First-principles data

compound  space group  case  theory  remark  result  measured
Sr2(CN2)Cl2  C2/m  -  HSE  -  calculated smallest direct gap 5.92 eV; bandgap calculated with spin–orbit coupling (SOC) 5.46 eV  -
Eu<sub>2</sub>SbH  #129  -  HSE  -  calculated smallest direct gap 0.61 eV  -
Zn<sub>3</sub>Mn<sub>3</sub>O<sub>8</sub>  #12  -  GW (G0W0@HSE06)  -  calculated smallest direct gap 2.47 eV; bandgap calculated with spin–orbit coupling (SOC) 2.07 eV; absolute energy difference between the majority- and minority-spin VBMs 1.70 eV; energy separation between the spin-up and spin-down conduction band minima 0.93 eV; Z(VBM) 0.75; quasiparticle renormalization factor Z at the CBM 0.75  -
RuTeSe  #43  -  r²SCAN  -  calculated smallest direct gap 0.61 eV; bandgap calculated with spin–orbit coupling (SOC) 0.52 eV  -
AgBiF5  C2/c  -  HSE  -  calculated smallest direct gap 1.50 eV; bandgap calculated with spin–orbit coupling (SOC) 1.36 eV  -
RbSc(SeO<sub>3</sub>)<sub>2</sub>  #186  r²SCAN-relaxed geometry  QSGW  -  calculated smallest direct gap 8.71 eV  optical gap = 4.9 eV (298 K, UV-vis diffuse reflectance)
B<sub>7</sub>AsO<sub>12</sub>  #14  -  HSE  -  calculated smallest direct gap 6.82 eV  -
CaPbSn<sub>2</sub>Cl<sub>8</sub>  #2  -  HSE  -  calculated smallest direct gap 4.18 eV; bandgap calculated with spin–orbit coupling (SOC) 3.58 eV; calculated direct band gap with SOC 3.58 eV  -
Nd<sub>2</sub>AlVO<sub>6</sub>  #14  -  r2SCAN+U  4f levels left out  calculated smallest direct gap 1.40 eV  -
LiCuPo  F-43m  -  HSE  -  calculated smallest direct gap 0.43 eV  -